First-principles data

compound & symmetry & case & experiment & method & remark & result \\
\hline
DyVO4 & I41/amd & - & volume 13.42 Å³/atom (diffraction) & PBEsol & - & mean atomic volume 13.2 Å³/atom \\
hexagonal Ta₂Cr₃Cu & P6₃/mmc, No. 194 & - & - & r2SCAN & - & mean Bader charge on tantalum atoms 0.70 e; mean Bader charge on chromium atoms -0.17 e; mean Bader charge on copper atoms -0.88 e \\
trigonal Rh₂Au₃Zn₄ & P3̄m1, No. 164 & (101̄0)-oriented surface, film thickness 3.7 Å & - & PBEsol & - & surface energy 1.54 J/m2 \\
tetragonal Ti₃Pd₄ & I4/mmm, No. 139 & - & - & G0W0 from r²SCAN & - & G0W0 electron lifetime at 2 eV 4.5 fs; electron inelastic mean free path λ at 2 eV in the G0W0 approximation 0.66 nm; electron inelastic mean free path λ at 5 eV in the G0W0 approximation 0.8 nm; hot-hole lifetime at 2 eV (G0W0) 7.8 fs; hole IMFP at 2 eV (G0W0) 1.5 nm \\
orthorhombic YRhB₄ & Pbam, No. 55 & - & - & PBEsol & - & ħω_p,a 3.2 eV; ωp (E ∥ b) 3.4 eV; plasma energy along the c axis 2.5 eV \\
tetragonal Ag₂MgSiS₄ & I4̄, No. 82 & substitutional P on the Si site (P(Si)) & - & HSE06 & further charges may be stable & (+1/-1) level relative to the valence band maximum 2.29 eV; (+1/-1) level's depth below the conduction band minimum 0.64 eV \\
KCuVCl6 & C2 & - & - & r²SCAN+U+rVV10 & - & hole effective mass mh* at 7° to the [101̄] axis 3.6 m0; hole effective mass mh* at 6° to the [101] axis 14 m0 \\
CsNaPtAs2 & Cmcm & - & - & PBEsol & - & calculated direct gap Eg,dir 0.522 eV \\
monoclinic AgGa₉Al₂ & C2/m, No. 12 & - & - & r2SCAN & - & ΔHf 0.11 eV/atom \\
MgCd2S2Te & P3m1 & +4.5% biaxial strain in the (0001) plane, other dimensions held & - & SevenNet-l3i5 (machine-learned potential) & - & lowest Γ-point phonon frequency excluding acoustic modes (imaginary reported as negative) 37.88 1/cm \\
YPS & Pnma & S vacancy, site 4c at 0.49 0.25 0.69 & - & DD-RSH-CAM & further charges may be stable & (+2/+1) level relative to the valence band maximum 0.74 eV; (+2/+1) level's depth below the conduction band minimum 0.13 eV \\
monoclinic V(SeO₃)₂ & P2₁/c, No. 14 & temperature: 300 K & - & r²SCAN+U & - & κ_lat 4.3 W/m-K; isotope-pure lattice thermal conductivity (LTC) 4.3 W/m-K; polycrystalline lattice thermal conductivity (100 nm grain size) 3.1 W/m-K; lattice contribution to the thermal diffusivity 2.1 mm²/s; constant-volume heat capacity 2.04 MJ/(m³ K); heat-capacity-weighted relative anharmonic linewidth (% of phonon frequency) 2.3 \\
tetragonal RbCl₂ & I4/mmm, No. 139 & - & - & PBEsol & - & mean atomic volume 34.1 Å³/atom \\
La2Au3Si & Pmm2 & - & - & r2SCAN & metallic, and in good metals electrons carry most of the heat & B/G ratio 3.75; P-wave velocity VP 3.29 km/s; shear wave velocity 1.46 km/s; Debye-averaged speed of sound 1.65 km/s; T_Debye 170 K; minimum lattice thermal conductivity 0.42 W/m-K \\
B₇Co₅₄Fe₁₉Zr₂₀ metallic glass & - & - & - & r2SCAN & a learned potential made the glass & harmonic phonon specific heat at 100 K 0.226 J/(g K); harmonic phonon specific heat at 150 K 0.298 J/(g K); harmonic phonon specific heat at 200 K 0.336 J/(g K); harmonic phonon specific heat at 250 K 0.357 J/(g K); harmonic phonon specific heat at room temperature 0.370 J/(g K); harmonic phonon specific heat at 400 K 0.385 J/(g K) \\
Y2PdPtAl4 & Amm2 & - & - & r2SCAN & - & K0 99 GPa \\
orthorhombic RbCuPdF₅ & Pnma, No. 62 & - & - & r²SCAN+U & - & energy above the convex hull 12 meV per atom; calculated density 4.82 g cm⁻³ \\
orthorhombic Sb₄Se₃S₃ & Pmc2₁, No. 26 & interstitial Se (Seᵢ) & - & r²SCAN+rVV10 with HSE06 band edges & further charges may be stable & unpaired electron count at charge +4 0.00; unpaired electron count at charge +3 1; unpaired electron count at charge 0 0.00; unpaired electron count at charge -2 0.00 \\
monoclinic MnNi₃ & C2/m, No. 12 & - & - & r2SCAN & - & ε″ (interband, 3 eV) 14; ε″ (interband, 5 eV) 7.3 \\
cubic Mg₃ZnTe₄ & P4̄3m, No. 215 & (1 1 0)-oriented surface, top layer Mg₂Te₂, then MgZnTe₂, from the bulk band edges & - & r²SCAN+rVV10 & - & CBM depth below vacuum 3.46 eV \\
orthorhombic YCuS₂ & Pnma, No. 62 & Y vacancy (V(Y)), under the most favorable growth conditions for the defect & - & r²SCAN with HSE06 band edges & - & formation energy ΔEf with the Fermi level at the center of the bandgap 1.21 eV \\
orthorhombic Ca₇GeN₆ & Pbcn, No. 60 & - & - & r2SCAN & - & energy above the convex hull 0.0 meV per atom; cohesive energy per atom 4.35 eV/atom; calculated density 3.33 g cm⁻³ \\
trigonal Ga₄P₂AsSb & P3m1, No. 156 & - & - & PET-OMat-S (machine-learned potential) & - & lowest Γ-point phonon frequency excluding acoustic modes (imaginary reported as negative) 39.57 1/cm \\
tetragonal LaSnTe & I4/mmm, No. 139 & tin-119 Mössbauer spectra & - & r²SCAN+rVV10 & - & Sn IS vs. CaSnO₃ or SnO₂ 2.23 mm/s; quadrupole splitting (QS) at the Sn site 2.00 mm/s; Vzz(Sn) -23.2 ×10²¹ V/m²; tin electric field gradient (EFG) asymmetry parameter 0.49 \\